{"formula": "Fe2CoIr", "sg": "Fm-3m", "xc": "r2SCAN", "cell volume per atom [Å³ per atom]": 12.7}
{"formula": "K-Au-Sn compound K3AuSn4", "sg": "Pmmn", "xc": "r2SCAN", "cell volume per atom [Å³ per atom]": 36.3}
{"formula": "KBr3", "sg": "Pnma", "xc": "r2SCAN", "cell volume per atom [Å³ per atom]": 33.3}
{"formula": "Cr2O3", "sg": "R-3c", "xc": "r2SCAN+U+rVV10", "cell volume per atom [Å³ per atom]": 9.6, "expt.": "volume 9.64 Å³/atom (298 K, diffraction)"}
{"formula": "B2 LaMg", "sg": "Pm-3m", "case": "+1% strain applied along the [001] axis", "xc": "PBEsol", "cell volume per atom [Å³ per atom]": 29.9, "expt.": "unstrained LaMg (Pm-3m): volume 31.29 Å³/atom (diffraction)"}
{"formula": "beta-TaLi3O4", "xc": "HSE06", "cell volume per atom [Å³ per atom]": 9.3, "expt.": "volume 9.43 Å³/atom (293 K, diffraction)"}
{"formula": "MoSi2-type Hf2Cu", "sg": "I4/mmm", "xc": "r2SCAN", "cell volume per atom [Å³ per atom]": 18.5, "expt.": "volume 18.64 Å³/atom (diffraction)"}
{"formula": "ordered Hf0.5Zr0.5N", "sg": "R3m", "xc": "PBEsol", "cell volume per atom [Å³ per atom]": 14.7}
{"formula": "cubic perovskite VKF3", "xc": "PBE", "remark": "not the ground state", "cell volume per atom [Å³ per atom]": 14.6, "expt.": "volume 14.10 Å³/atom (diffraction)"}
{"formula": "orthorhombic Mo3Sc2O12", "xc": "r2SCAN", "cell volume per atom [Å³ per atom]": 18.2}
{"formula": "SrVO3F", "sg": "Pnma", "xc": "r2SCAN", "cell volume per atom [Å³ per atom]": 15.3}
{"formula": "Ni-Cu-Al compound NiCuAl2", "sg": "P4/mmm", "xc": "LDA", "cell volume per atom [Å³ per atom]": 11.9}
{"formula": "CePtN", "sg": "R-3m", "xc": "r2SCAN", "cell volume per atom [Å³ per atom]": 18.6}
{"formula": "Sr2NI", "sg": "R-3m", "xc": "PBE+D3", "cell volume per atom [Å³ per atom]": 26.8, "expt.": "volume 26.83 Å³/atom (diffraction)"}
{"formula": "BHS", "sg": "R-3", "xc": "r2SCAN", "cell volume per atom [Å³ per atom]": 11.1}
{"formula": "rock-salt BaS", "case": "pressurized to 1.5 GPa", "xc": "PBEsol+D3(BJ)", "cell volume per atom [Å³ per atom]": 30.1, "expt.": "BaS (Fm-3m) at ambient pressure: volume 32.58 Å³/atom (diffraction)"}